Task: estimate the DFT (PBEsol) result for Co2Pt2NiAl5 (space group Amm2, no. 38).
Answer: lattice parameter a 2.941 Å, cell parameter along the b axis 4.153 Å, length of lattice vector c 20.77 Å, ρ_calc 9.185 g/cc, average nearest-neighbor distance 2.473 Å and minimum distance from Pt to its nearest neighbors 2.546 Å

Q: What does hybrid DFT (HSE06) give for HgTe (space group P3221) (-1% biaxial strain in the (11-20) plane)?
A: The lattice parameter a is 4.678 Å, the length of lattice vector c is 10.22 Å, the ρ_calc is 8.364 g/cc, the average nearest-neighbor distance is 2.700 Å, the minimum distance from Hg to its nearest neighbors is 2.700 Å and the maximum first-shell bond length around mercury is 2.701 Å.
Measurements on unstrained HgTe (zincblende, F-43m) find a density of 8.12 g/cm³ (calculated from unit cell).

Task: estimate the DFT (r2SCAN) result for TaPt (space group Cmcm, no. 63) ((010) plane strained biaxially by -3%).
Answer: lattice parameter a 2.718 Å, cell parameter along the b axis 10.68 Å, length of lattice vector c 4.435 Å, ρ_calc 19.40 g/cc, average nearest-neighbor distance 2.718 Å and minimum distance from Ta to its nearest neighbors 2.718 Å

Task: estimate the DFT (r2SCAN) result for CuGa3As2Se2 (space group P-4m2, no. 115).
Answer: lattice parameter a 3.980 Å, length of lattice vector c 11.27 Å, ρ_calc 5.404 g/cc and average nearest-neighbor distance 2.427 Å

Task: estimate the DFT (PBEsol) result for LaRhGa5 (space group P4/mmm, no. 123).
Answer: lattice parameter a 4.366 Å, length of lattice vector c 6.960 Å, ρ_calc 7.390 g/cc and average nearest-neighbor distance 2.700 Å

Task: estimate the DFT (r2SCAN) result for Ba2CrNbO6 (space group Fm-3m, no. 225) (remark: not the ground state).
Answer: lattice parameter a 8.054 Å
In the lab, Ba2CrNbO6 (Fm-3m) shows a = 8.055 Å (powder, Rietveld refinement).

Task: estimate the hybrid DFT (HSE06) result for thortveitite-type indium germanate.
Answer: lattice parameter a 6.684 Å, cell parameter along the b axis 8.845 Å, length of lattice vector c 4.951 Å, ρ_calc 5.661 g/cc, average nearest-neighbor distance 1.811 Å and β (conventional cell) 102.6 degrees
Measurements on In2Ge2O7 (C2/m) find a = 6.647, b = 8.773, c = 4.918 Å (300 K, X-ray diffraction, on the paper's own axes).

Task: estimate the DFT (r2SCAN) result for barium cuprate (BaCuO2) (space group P3121, no. 152).
Answer: lattice parameter a 5.695 Å and length of lattice vector c 6.934 Å